{"compound": "cesium hexafluorophosphate (CsPF6)", "space_group": "P6_3/mmc", "method": "r2SCAN meta-GGA", "V/N [Å3/atom]": 16.9}
{"compound": "gallium(II) sulfide (GaS)", "space_group": "R-3m", "method": "PBE+D3(BJ)", "VRH shear modulus G [GPa]": 21.45, "isotropic Young's modulus in the Voigt–Reuss–Hill (VRH) scheme [GPa]": 53.26, "c11 [GPa]": 107.0, "c12 [GPa]": 29.11, "c13 [GPa]": 10.30}
{"compound": "SrCu2Se2", "space_group": "I4/mmm", "method": "optB88-vdW", "calculated energy gap [eV]": 0.79}
{"compound": "cubic boron arsenide", "space_group": "F-43m", "system": "+3% biaxial strain in the (001) plane", "experimental value": "unstrained BAs (F-43m): volume 13.63 Å³/atom (diffraction)", "method": "SCAN", "V/N [Å3/atom]": 14.3}
{"compound": "LaLu5Ru2Rh2", "space_group": "P4/mmm", "method": "r2SCAN meta-GGA", "V/N [Å3/atom]": 21.4}
{"compound": "Na2ZnSnS4", "space_group": "I-4", "method": "r2SCAN+rVV10", "V/N [Å3/atom]": 23.9}
{"compound": "Pt9Ca2B4", "space_group": "P-6m2", "method": "r2SCAN meta-GGA", "magnetization M [μ_B/atom]": 0.00}
{"compound": "KLiSeO3", "space_group": "Cc", "method": "DFT-LDA", "E_form [eV per atom]": -1.70}
{"compound": "CrNaGe2S6", "space_group": "C2/c", "method": "DFT (PBE)", "E_form [eV per atom]": -0.50}
{"compound": "GeSiC2", "space_group": "P-4m2", "system": "+1% biaxial strain in the (100) plane", "method": "DFT (PBEsol)", "polycrystalline longitudinal elastic wave velocity vl [km/s]": 9.436, "transverse acoustic velocity vT in polycrystalline form [km/s]": 5.977, "θD from elastic constants [K]": 873.1}
{"compound": "zinc-blende ZnSe", "space_group": "F-43m", "system": "+2.4% biaxial strain in the (001) plane", "method": "Stillinger-Weber (force field)", "softest optical mode frequency at q = 0 (negative if unstable) [cm⁻¹]": 327.9}
{"compound": "CdO", "space_group": "Fm-3m", "system": "neutral O vacancy, 32-atom cell", "method": "r2SCAN+D4", "remark": "doubtful: the average over energy may be far from the value at the Fermi level itself, and can even change the other way", "mean density of states in a window of roughly ±0.4 eV centred on EF [states/eV per atom]": 0.022}
{"compound": "(210)-oriented RuNbP surface", "space_group": "Pnma", "method": "PET-MAD (on structures that it relaxed, not DFT)", "energy barrier for dissociating gaseous N2 on the surface from a machine learning force field (MLFF), with structures optimised by the same model [eV]": 0.87, "energy barrier for N2(ads) dissociation from a machine learning force field (MLFF), with structures optimised by the same model [eV]": 1.51}
{"compound": "IrMnBa2O6", "space_group": "P-3m1", "method": "r2SCAN+U", "V/N [Å3/atom]": 14.3}
{"compound": "GeSi2C2Sn", "space_group": "P3m1", "method": "DFT (PBEsol)", "bulk modulus K [GPa]": 117}
{"compound": "TiPtO4", "space_group": "Cmmm", "method": "G₀W₀@r2SCAN", "smallest direct quasiparticle gap from G0W0 on top of r2SCAN [eV]": 1.22, "energy difference between the lowest direct and fundamental quasiparticle gaps (G₀W₀, r²SCAN starting point) [eV]": 0.00}
{"compound": "ε-tantalum mononitride", "space_group": "P-62m", "experimental value": "TaN (phase not stated): formation enthalpy -252.4 kJ/mol (298 K)", "method": "DFT (PBEsol)", "E_form [eV per atom]": -1.36}
{"compound": "MnBe2N2", "space_group": "C2/c", "method": "DFT (PBE)", "crystal density [g/cm^3]": 4.08, "energy relative to competing phases [meV atom⁻¹]": 253, "E_coh [eV per atom]": 4.93}
{"compound": "La2CaGeCl4", "space_group": "R-3m", "method": "HSE06 hybrid DFT", "calculated minimum direct band gap [eV]": 0.83}
{"compound": "YCs3F6", "space_group": "R-3c", "method": "r2SCAN meta-GGA", "calculated energy gap [eV]": 6.98}
{"compound": "B2AsS", "space_group": "P-3m1", "method": "r2SCAN+rVV10", "energy separation between the highest and second-highest valence bands at the VBM k-point [eV]": 0.00, "smallest vertical gap to the next band up among states near the conduction band edge [eV]": 0.07, "smallest separation ΔE_min to the next band for near-edge hole states [eV]": 0.00}
{"compound": "PbKBrF2", "space_group": "I4mm", "method": "r2SCAN+rVV10", "crystal density [g/cm^3]": 5.54, "energy relative to competing phases [meV atom⁻¹]": -19, "E_coh [eV per atom]": 3.82}
{"compound": "wurtzite CdSe", "space_group": "P63mc", "system": "(10-10) surface, 3.8 Å film", "experimental value": "CdSe (hexagonal, P63mc): surface electron affinity 4.95 eV", "method": "PBE+D3(BJ)", "conduction band minimum below the vacuum level [eV]": 3.59}
{"compound": "CeMnGe", "space_group": "P4/nmm", "method": "DFT (PBE)", "crystal density [g/cm^3]": 7.22, "energy relative to competing phases [meV atom⁻¹]": 50, "E_coh [eV per atom]": 4.43, "Fermi-level density of states [per eV per atom]": 2.44}